{"formula": "tin(IV) oxide", "sg": "#10", "xc": "DFT-LDA", "remark": "without LO-TO splitting", "highest zone-center phonon frequency [cm⁻¹]": 753, "lab value": "SnO2 (rutile (cassiterite), P42/mnm): highest zone-centre phonon 773 cm⁻¹ (Raman)"}
{"formula": "LiSbS2", "sg": "#148", "xc": "DFT (r2SCAN)", "remark": "without LO-TO splitting", "highest zone-center phonon frequency [cm⁻¹]": 359}
{"formula": "HfNiGe", "sg": "#216", "xc": "DFT (PBE)", "remark": "without LO-TO splitting", "highest zone-center phonon frequency [cm⁻¹]": 237}
{"formula": "Mn2FeNi", "sg": "#123", "xc": "MEAM (force field)", "remark": "without LO-TO splitting", "highest zone-center phonon frequency [cm⁻¹]": 289}
{"formula": "Pb2Al2O5", "sg": "#15", "xc": "DFT (r2SCAN)", "remark": "without LO-TO splitting", "highest zone-center phonon frequency [cm⁻¹]": 915}
{"formula": "TaNbMoP3", "sg": "#156", "xc": "DFT (r2SCAN)", "remark": "without LO-TO splitting", "highest zone-center phonon frequency [cm⁻¹]": 410}
{"formula": "osmium(IV) oxide", "sg": "#136", "case": "at a pressure of 2.5 GPa", "xc": "DFT (PBE)", "remark": "without LO-TO splitting", "highest zone-center phonon frequency [cm⁻¹]": 704, "lab value": "OsO2 (P42/mnm) at ambient pressure: highest zone-centre phonon 725 cm⁻¹ (single crystal, 295 K, Raman)"}
{"formula": "cubic diamond (carbon)", "case": "+1.6% uniaxial deformation along [001]", "xc": "RPBE", "remark": "without LO-TO splitting", "highest zone-center phonon frequency [cm⁻¹]": 1267, "lab value": "unstrained C (diamond, Fd-3m): highest zone-centre phonon 1332.3 cm⁻¹ (Raman)"}
{"formula": "α-molybdenum diboride", "sg": "#191", "case": "at a pressure of 12 GPa", "xc": "DFT (PBEsol)", "remark": "without LO-TO splitting", "highest zone-center phonon frequency [cm⁻¹]": 904}
{"formula": "Cs2CdPb4", "sg": "#44", "xc": "r²SCAN+rVV10", "remark": "without LO-TO splitting", "highest zone-center phonon frequency [cm⁻¹]": 145}
{"formula": "LiAlSi", "sg": "F-43m", "case": "at 7.5 GPa", "xc": "DFT (PBEsol)", "remark": "without LO-TO splitting", "highest zone-center phonon frequency [cm⁻¹]": 425}
{"formula": "RhCo2", "sg": "#71", "xc": "MACE-MPA-0 (machine-learned potential)", "remark": "without LO-TO splitting", "highest zone-center phonon frequency [cm⁻¹]": 212}
{"formula": "ZrTaSi2", "sg": "#123", "xc": "MACE-MPA-0 (machine-learned potential)", "remark": "without LO-TO splitting", "highest zone-center phonon frequency [cm⁻¹]": 370}
{"formula": "potassium lanthanum sulfide", "sg": "#166", "xc": "DFT (PBEsol)", "remark": "without LO-TO splitting", "highest zone-center phonon frequency [cm⁻¹]": 239}
{"formula": "Mg2TaN3", "sg": "Imm2", "xc": "DFT (r2SCAN)", "remark": "without LO-TO splitting", "highest zone-center phonon frequency [cm⁻¹]": 709}
{"formula": "B3 aluminium arsenide", "case": "(110)-plane biaxial strain: -0.75%", "xc": "DFT (PBEsol)", "remark": "without LO-TO splitting", "highest zone-center phonon frequency [cm⁻¹]": 360, "lab value": "unstrained AlAs (zinc blende, F-43m): highest zone-centre phonon 363 cm⁻¹ (Raman)"}
{"formula": "hcp Cd", "sg": "P63/mmc", "case": "+3% shear strain between [0001] and [11-20]", "xc": "DFT (r2SCAN)", "remark": "without LO-TO splitting", "highest zone-center phonon frequency [cm⁻¹]": 91}
{"formula": "cubic lead hafnium oxide", "sg": "#221", "xc": "DFT (PBE)", "remark": "without LO-TO splitting", "highest zone-center phonon frequency [cm⁻¹]": 549}
{"formula": "Cs2NaInF6", "sg": "Fm-3m", "xc": "r²SCAN+rVV10", "remark": "without LO-TO splitting", "highest zone-center phonon frequency [cm⁻¹]": 487}
{"formula": "yttrium diboride", "sg": "#191", "case": "in the ScB2 lattice", "xc": "DFT (PBE)", "remark": "without LO-TO splitting", "highest zone-center phonon frequency [cm⁻¹]": 766}
{"formula": "WTa2Pt", "sg": "#123", "xc": "PET-OMat-S (machine-learned potential)", "remark": "without LO-TO splitting", "highest zone-center phonon frequency [cm⁻¹]": 183}
{"formula": "Ga2AlP3", "sg": "P3m1", "xc": "PET-OMAD-S (machine-learned potential)", "remark": "without LO-TO splitting", "highest zone-center phonon frequency [cm⁻¹]": 432}
{"formula": "LiSrAs", "sg": "P63/mmc", "xc": "r²SCAN+rVV10", "remark": "without LO-TO splitting", "highest zone-center phonon frequency [cm⁻¹]": 393}
{"formula": "Na3F5", "sg": "#164", "xc": "DFT (r2SCAN)", "remark": "without LO-TO splitting", "highest zone-center phonon frequency [cm⁻¹]": 623}